Tc4Cu3CaO12 (space group Im-3) by r2SCAN+U+rVV10 -> volume 10.4 Å³ per atom
ZnAgMg (space group I4mm) by r²SCAN -> volume 16.8 Å³ per atom
Pd5Si (space group Cmcm) by r²SCAN -> volume 14.6 Å³ per atom
hexagonal LiO (space group P63/mmc), (10-10) biaxial strain, ε = -3% by GGA-PBEsol -> volume 7.6 Å³ per atom [observed: unstrained LiO (P63/mmc): volume 8.47 Å³/atom (diffraction)]
CuCs5SbAs (space group R3m) by HSE -> volume 42.5 Å³ per atom
RuPoBr6 (space group Cm), without spin polarization by r2SCAN+rVV10 -> volume 31.3 Å³ per atom
ScCoAgZn (space group Imm2) by PET-OMat-S (machine-learned potential) -> volume 15.8 Å³ per atom
Pt7Mn (space group I4/mmm), +1% [110] uniaxial strain by GGA-PBEsol -> volume 14.8 Å³ per atom
Ga0.933Ru0.067Sb (space group F-43m), random alloy by r2SCAN+rVV10 -> volume 28.2 Å³ per atom
Zn2Au3Ba (space group P6/mmm) by r²SCAN -> volume 21.2 Å³ per atom
RuAl6Ge2 (space group P-62m) by r²SCAN -> volume 16.4 Å³ per atom
LuLaO3 (space group P-6m2) by HSE -> volume 20.0 Å³ per atom
GaScY2N4 (space group Pmmm) by PET-MAD-S 1.6 (machine-learned potential) -> volume 12.8 Å³ per atom
Cu2WS5 (space group C2/m) by GGA-PBEsol -> volume 20.5 Å³ per atom
RuBiO4 (space group C2/c) by r²SCAN -> volume 12.4 Å³ per atom
ErDy2SmN4 (space group P2/m) by r²SCAN -> volume 14.8 Å³ per atom